Computed values

| Compound | Symmetry | System | Functional | Result | lab value |
|---|---|---|---|---|---|
| V4N3 | I4/mmm | - | r2SCAN | density ρ 6.16 g/cc | - |
| AlB2-type chromium diboride | - | - | B3LYP | volume 8.1 Å³ per atom | volume = 7.82 Å³/atom (diffraction) |
| hexagonal AuNi<sub>2</sub>Sn<sub>3</sub> | P6<sub>3</sub>/mmc | - | SevenNet-0 (machine-learned potential) | frequency of the lowest Γ-point optical mode (negative values denote imaginary frequencies) 36.16 1/cm | - |
| tetragonal CaLa<sub>2</sub>SbN | P4/mmm | - | r2SCAN+rVV10 | La NQCC (absolute value) 155 MHz; highest pure quadrupole resonance frequency of lanthanum 33.3 MHz; electric field gradient V<sub>zz</sub> at Sb -6.45 ×10²¹ V/m²; asymmetry parameter of the electric field gradient at Sb 0.00; Sb NQCC (absolute value) 84.7 MHz; highest pure quadrupole resonance frequency of antimony 25.4 MHz | - |
| trigonal Sn<sub>5</sub>Ge<sub>7</sub>Si<sub>4</sub> | P3m1 | Pb<sub>Sn</sub> (next to 3 Si and 1 Sn), 1 out of 15 | HSE06 | calculated gap between the highest occupied and lowest unoccupied levels 0.157 eV | - |
| rhombohedral HfVO<sub>3</sub> | R-3 | neutral Vac<sub>O</sub> | r2SCAN | vacancy-induced change in total magnetic moment 0.00 Bohr magnetons | - |
| Mg2PdCu2 | R-3m | - | r2SCAN | interband imaginary permittivity ε″ at 3 eV 6.4; interband imaginary permittivity ε″ at 5 eV 4.3 | - |
| orthorhombic CaIrGa<sub>3</sub>Al | Pmma | - | r2SCAN | Ir 5d orbital occupancy per atom 8.2; band center ε_5d − E<sub>F</sub> of occupied Ir states -3.31 eV; Ga 4s orbital occupancy per atom 1.2; band center ε_4s − E<sub>F</sub> of occupied Ga states -6.36 eV; Ga 4p orbital occupancy per atom 2.3; band center ε_4p − E<sub>F</sub> of occupied Ga states -3.13 eV | - |